DFT results

KNaNb₂O₆ (Amm2) was studied in SCAN0, where its calculated minimum vertical band gap equals 5.027 eV.

Li5HF4 (R-3m) (+4.5% biaxial strain in the (0001) plane, other dimensions held) was studied in DD-RSH-CAM (remark: doubtful: the k-mesh, or the interpolation on it, may be too coarse), where its calculated minimum vertical band gap equals 9.485 eV.

Ba5Sb2OS (P4/mmm) was studied in TASK, where its calculated minimum vertical band gap equals 1.775 eV.

Within HSE06 hybrid DFT, La₂AgAs₂O (C2/m) (uniaxial [001] strain of +1.6%) is found to have a calculated minimum vertical band gap of 0.515 eV, an elastic strain energy of 1.119 meV per atom and a σ_uniaxial (tensile > 0) of 0.943 GPa.

ScKTe2 (P-421m) was studied in DFT-LDA, where its calculated minimum vertical band gap equals 0.644 eV.

Within B1WC, Ag₂HgGeTe₄ (I4̄) (biaxial ε∥ = +1.5%, (001) plane) (remark: doubtful: the gap is so narrow that the bands may be crossed or inverted) is found to have a calculated minimum vertical band gap of 0.106 eV.

Within optB88-vdW, PbGe₂SSe₂ (P3̄m1) is found to have a calculated minimum vertical band gap of 0.287 eV.

Within r2SCAN meta-GGA, In₃GaAl₂Sb₅P (Cm) (fixed In₃GaAl₂As₅P cell) is found to have a calculated minimum vertical band gap of 1.204 eV.

Ba₂La₂O₅ (P4/mmm) was studied in DFT-LDA, where its calculated minimum vertical band gap equals 1.779 eV.

Within HSE06 hybrid DFT, the (100) face of InAl₂Sb₃ (C2) (13.3 Å slab) is found to have a calculated minimum vertical band gap of 1.323 eV.

Within TPSSh, InAl₂PAs₂ (Imm2) (pressure: 2 GPa) is found to have a calculated minimum vertical band gap of 2.414 eV.

Within GW (G0W0@HSE06), BaNaAlF₆ (P312) (pressure: 1.5 GPa) is found to have a calculated minimum vertical band gap of 11.39 eV.

GeSi3 (P3m1) (on the lattice of SnSi3) was studied in WC, where its calculated minimum vertical band gap equals 0.402 eV.

As measured, ZnTe (P63mc) has a band gap of 2.3 eV (nanostructure, micro-photoluminescence of single nanowires at room temperature). Within GGA-PBEsol, wurtzite ZnTe (pressure: 0.5 GPa) is found to have a calculated minimum vertical band gap of 1.330 eV.

As measured, MgZn2O3 (alloy, P63mc) has a band gap of 3.99 eV (film, optical transmission). Within DFT-LDA, MgZn2O3 (P3m1) (+3% biaxial strain in the (0001) plane, other dimensions held) is found to have a calculated minimum vertical band gap of 1.207 eV.

Within HSE06 hybrid DFT, AgBa₂Br₅ (C2/c) is found to have a calculated minimum vertical band gap of 3.649 eV.

Within r2SCANh, Sr₂TaNbF₁₄ (Pm) (biaxial ε∥ = +1.5%, (001) plane) is found to have a calculated minimum vertical band gap of 6.542 eV.

B₂PAs (P4̄m2) (uniaxial [100] strain of -3.6%) was studied in r2SCAN meta-GGA, where its calculated minimum vertical band gap equals 1.085 eV.

CsNa₂SbSe₄ (I4̄2m) was studied in r2SCAN meta-GGA, where its calculated minimum vertical band gap equals 2.026 eV.

Ga₅AlSb₆ (P3m1) was studied in HSE06 hybrid DFT, where its calculated minimum vertical band gap equals 0.780 eV.

Within HSE06+D3(BJ), HfPtS₂Se₂ (P3̄m1) is found to have a calculated minimum vertical band gap of 1.504 eV.

CdSc₂O₄ (Fd3̄m) (pressure: 4 GPa) was studied in GLLB-SC, where its calculated minimum vertical band gap equals 5.379 eV.

Within HSEsol, InGa₃Al₃N₇ (R3m) is found to have a calculated minimum vertical band gap of 2.042 eV.